Calculations on CdPdF6 in R-3, rhombohedral with HSE06 yield a calculated bandgap energy of 4.08 eV. With HSE06, we obtain for cubic cadmium monosulfide in F-43m, cubic (uniaxially strained by +2% along [001], zero transverse strain) a calculated bandgap energy of 1.83 eV. Experiment gives unstrained CdS (sphalerite, F-43m) a band gap of 2.42 eV (298 K). Calculations on MoO2 (molybdenum(IV) oxide) in C2/m, monoclinic with r2SCAN yield a calculated bandgap energy of 0.00 eV. Calculations on SrCo2Ga in R-3m, rhombohedral with r2SCAN yield a calculated bandgap energy of 0.00 eV. With r2SCAN, we obtain for In8Ga3 in C2/m a calculated bandgap energy of 0.00 eV. With HSE06, we obtain for NiRh2Te2 in Ibam, orthorhombic a calculated bandgap energy of 0.00 eV. Calculations on Fr2UO2S2 in C2/m, monoclinic with HSE06 yield a calculated bandgap energy of 2.63 eV. With HSE06, we obtain for Rb2ThSi3O9 in P63/m, hexagonal a calculated bandgap energy of 6.25 eV. With HSE06, we obtain for CeVO4 (cerium(III) vanadate) in P21/m, monoclinic a calculated bandgap energy of 1.48 eV. Experiment gives CeVO4 (I41/amd) a band gap of 1.8 eV (powder, diffuse reflectance). Calculations on InGa2Ge in Pmmm with HSE12 yield a calculated bandgap energy of 0.00 eV. With HSE06, we obtain for KGdSe4 in P4/nbm, tetragonal a calculated bandgap energy of 1.31 eV. Calculations on TlAgGa2Cl8 in R-3, rhombohedral with HSE06 yield a calculated bandgap energy of 4.85 eV.